Calculated properties

Crystal & Symmetry & System & Method & Remark & Result & measured \\
\hline
BeGa3Os2Ti3 & P-62m, No. 189 & - & DFT (r2SCAN) & - & ΔHf -0.45 eV atom⁻¹ & - \\
tetragonal AgGaS2 & - & (110) surface plane, slab thickness = 4.0 Å & revPBE & doubtful: it includes the strain energy of another functional's geometry & specific surface energy 0.16 J/m² & - \\
hcp Mg & P63/mmc & - & DFT (r2SCAN) & - & bulk resistivity at room temperature 4.2 μΩ cm & resistivity = 4.45 μΩ cm (hexagonal, 298 K) \\
Nb2NiB2H & P4/mbm & - & DFT (r2SCAN) & - & mass density 7.69 g/cm3; energy above the lowest-energy combination of other phases 24 meV/atom; cohesive energy Ec 5.94 eV atom⁻¹; electronic DOS g(EF) 0.31 per eV per atom & - \\
BaS6Ti3 & R-3, No. 148 & - & DFT (LDA) & - & mass density 3.56 g/cm3; electronic DOS g(EF) 0.50 per eV per atom & - \\
NiReRu2 & Cmcm, No. 63 & - & DFT (r2SCAN) & - & ΔHf -0.01 eV atom⁻¹ & - \\
Mn3Zn & Pm-3n, No. 223 & - & DFT (PBE) & - & mass density 7.86 g/cm3; energy above the lowest-energy combination of other phases 139 meV/atom; cohesive energy Ec 3.08 eV atom⁻¹; electronic DOS g(EF) 0.96 per eV per atom & - \\
Ba3In2O6 & I4/mmm, No. 139 & - & hybrid DFT (HSE06) & - & average volume per atom 17.3 Å^3/atom & volume = 17.33 Å³/atom (diffraction) \\
cubic InP & F-43m, No. 216 & -0.75% uniaxial deformation along [001] & DFT (PBE) & - & electron effective mass m* 0.05 mₑ & unstrained InP (F-43m): electron mass = 0.08 m_e (300 K) \\
c-BP & - & -4.5% equibiaxial strain in (111), other strain components zero & DFT (r2SCAN) & - & hole effective mass (harmonic mean over directions) 0.262 mₑ & - \\
Mg2P2Se6 & R-3, No. 148 & - & hybrid DFT (HSE06) & - & calculated band gap 3.01 eV & - \\
DyHg2Pm & Fm-3m, No. 225 & - & DFT (PBEsol) & - & PBEsol orientation-averaged coefficient of linear thermal expansion α at 300 K in the full quasiharmonic approximation 14.7 ppm/K; fraction of the positive expansion contribution compensated by NTE modes (mode Grüneisen parameter γi < 0) at 300 K, calculated with PBEsol 6 % & - \\